* double perovskite Cs₂NaFeCl₆ (Fm3̄m, #225): r2SCAN meta-GGA cell length a 10.350 Å; vs measured: a = 10.34 Å (295 K, powder X-ray diffraction)
* Sr₂SnO₄ (P4₂/ncm, #138), substitutional vanadium impurity at the tin site, site fraction 1/4: GGA-PBEsol cell length a 5.718 Å, cell parameter along the c axis 12.31 Å, average bond length at the dopant site (6 nearest neighbors) 1.949 Å, per-atom volume change ΔV/V0 -2.777 %
* Sb₂AsTe (C2/m, #12): r2SCAN meta-GGA cell length a 14.75 Å, b 8.494 Å, cell parameter along the c axis 8.661 Å, density ρ 6.643 g/cm3, avg. NN distance rNN 2.979 Å, β angle of the conventional unit cell 124.7 °
* Ba₂Br₅ (Ibam, #72): r2SCAN meta-GGA cell length a 8.664 Å, b 17.02 Å, cell parameter along the c axis 6.299 Å, density ρ 4.821 g/cm3, avg. NN distance rNN 3.228 Å, shortest Br nearest-neighbour distance 3.149 Å
* Rb2InGaAs2O (Cm), at 3 GPa: HSE06 hybrid DFT cell length a 12.45 Å, b 4.099 Å, cell parameter along the c axis 7.787 Å, density ρ 5.095 g/cm3, avg. NN distance rNN 2.415 Å, shortest Rb nearest-neighbour distance 3.001 Å
* KHBr₂ (I4/mcm, #140), Cl_Br defect, site fraction 1/16: HSE06 hybrid DFT cell length a 7.413 Å, cell parameter along the c axis 8.394 Å, mean distance between the dopant and the closest atom 1.382 Å, per-atom volume change ΔV/V0 -0.199 %
* zircon-type YAsO₄: LAK cell length a 7.102 Å, cell parameter along the c axis 6.347 Å; vs measured: a = 7.044, c = 6.248 Å (zircon)
* Ba3Ti2O7 (Fmm2), -2.25% uniaxial strain along [010]: r2SCAN meta-GGA cell length a 5.745 Å, b 20.76 Å, cell parameter along the c axis 5.770 Å, density ρ 5.981 g/cm3, avg. NN distance rNN 2.101 Å, shortest Ba nearest-neighbour distance 2.674 Å
* Al₃B₃P₄As₂ (P3m1, #156): r2SCAN meta-GGA cell length a 3.585 Å, cell parameter along the c axis 18.04 Å
* InWN₃ (Pmc2₁, #26), ε_biax = +1% in the (001) plane: GGA-PBEsol (remark: doubtful) cell length a 3.605 Å
* Cu3Au-type MnNi₃, As_Ni defect, site fraction 1/24: r2SCAN meta-GGA cell length a 3.562 Å, average bond length at the dopant site (12 nearest neighbors) 2.550 Å, per-atom volume change ΔV/V0 1.171 %
* BaScAs (P4/nmm, #129): r2SCAN meta-GGA cell length a 4.349 Å, cell parameter along the c axis 10.75 Å, density ρ 4.200 g/cm3, avg. NN distance rNN 2.993 Å, average bond length from As to its 4 closest atoms 2.774 Å
* defect chalcopyrite ZnGa2S4 (I-4): GGA-PBE cell length a 5.371 Å, cell parameter along the c axis 10.505 Å; vs measured: a = 5.274, c = 10.44 Å (defect chalcopyrite, 298 K, structure assignment uncertain)
* Cu₃Sn (P6₃/mmc, #194), Zr_Sn defect, site fraction 1/6: r2SCAN meta-GGA cell length a 5.527 Å, cell parameter along the c axis 4.265 Å, average bond length at the dopant site (12 nearest neighbors) 2.773 Å, per-atom volume change ΔV/V0 0.454 %
* orthorhombic SmAlO₃: MS2 cell length a 5.275 Å, b 7.455 Å, cell parameter along the c axis 5.265 Å; vs measured: a = 5.29, b = 7.474, c = 5.291 Å (diffraction, on the paper's own axes)
* Sc₃CrO₆ (R3̄, #148): HSE06 hybrid DFT cell length a 8.753 Å, cell parameter along the c axis 10.217 Å; vs measured: a = 8.82, c = 10.22 Å
* C₄₆H₂₆Br₆N₈O₁₂ (P1̄, #2), at a pressure of 3 GPa: rVV10 cell length a 9.804 Å, b 9.269 Å, cell parameter along the c axis 11.79 Å, density ρ 2.327 g/cm3, avg. NN distance rNN 1.222 Å, shortest C nearest-neighbour distance 1.080 Å
* ordered In₀.₇₅Al₀.₂₅P (R3̄m, #166): r2SCAN meta-GGA cell length a 3.806 Å, cell parameter along the c axis 37.41 Å, density ρ 5.257 g/cm3, avg. NN distance rNN 2.667 Å, minimum interatomic distance 2.573 Å
* L12 ScPt₃ (Pm3̄m, #221): revPBE+D3 cell length a 3.935 Å; vs measured: a = 3.958 Å (diffraction)
* tetradymite-type Sb₂SeTe₂: r2SCAN+D3(BJ) cell length a 4.196 Å, cell parameter along the c axis 30.38 Å, density ρ 6.214 g/cm3, avg. NN distance rNN 2.982 Å, shortest Sb nearest-neighbour distance 2.976 Å, maximum distance from Sb to its first-shell neighbors 3.007 Å; vs measured: a = 4.178, c = 29.896 Å (rhombohedral tetradymite, 300 K, hexagonal setting, powder XRD)
* Y₂ScPt₆Pd₃ (C2/m, #12): r2SCAN meta-GGA cell length a 10.00 Å, b 5.708 Å, cell parameter along the c axis 7.023 Å, density ρ 14.18 g/cm3, avg. NN distance rNN 2.821 Å, β angle of the conventional unit cell 90.94 °
* HfSnPt₂S₈ (P2/m, #10), ε_biax = +1% in the (001) plane: r2SCAN+rVV10 cell length a 6.299 Å, b 3.623 Å, cell parameter along the c axis 11.08 Å, density ρ 6.197 g/cm3, avg. NN distance rNN 2.475 Å, shortest Hf nearest-neighbour distance 2.538 Å
* Y₄AuZn (P4/mmm, #123): r2SCAN meta-GGA cell length a 3.571 Å, cell parameter along the c axis 12.65 Å, density ρ 6.362 g/cm3, avg. NN distance rNN 3.071 Å
* CaSbS₂Br (C2/m, #12): r2SCAN+D3(BJ) cell length a 13.32 Å, b 3.975 Å, cell parameter along the c axis 10.03 Å, density ρ 3.829 g/cm3, avg. NN distance rNN 2.644 Å, β angle of the conventional unit cell 91.01 °